{"compound": "Ca3Pd4", "space_group": "R-3, #148", "method": "r²SCAN", "states at the Fermi level [per eV per atom]": 0.41}
{"compound": "BaB2O4", "space_group": "Pbcn, #60", "method": "r²SCAN", "volume [Å³/atom]": 14.1, "experiment": "BaB2O4 (R3c): volume = 13.88 Å³/atom (223 K, diffraction)"}